Simulation summary

Within r²SCAN+U, Sr2CoMoO6 in C2/m is found to have a magnetic moment of 0.00 μB/atom. CaCu5-type YCo5 (+1% uniaxial strain along [11-20]) was studied in PBEsol, where its magnetic moment equals 1.14 μB/atom. In experiments on unstrained YCo5 (P6/mmm), the saturation moment per atom is 1.283 μB (powder, 4.24 K, magnetization in fields up to 70 kOe). Within r²SCAN+D4, TiTa2Se7 in C2/m is found to have a magnetic moment of 0.00 μB/atom. Within r²SCAN+rVV10, LaPtIn in P-62m is found to have a magnetic moment of 0.00 μB/atom. The (110) surface of Fe4Ge in I4/m (4.4 Å film) was studied in HSE12s, where its magnetic moment equals 2.59 μB/atom. Within r2SCAN, In3C in Pmma is found to have a magnetic moment of 0.00 μB/atom. Within r2SCAN, Eu3HgSTe3 in R3m (+3% biaxial strain in the (11-20) plane) is found to have a magnetic moment of 2.62 μB/atom. As2Se2S in Pnma was studied in r²SCAN+rVV10, where its magnetic moment equals 0.00 μB/atom.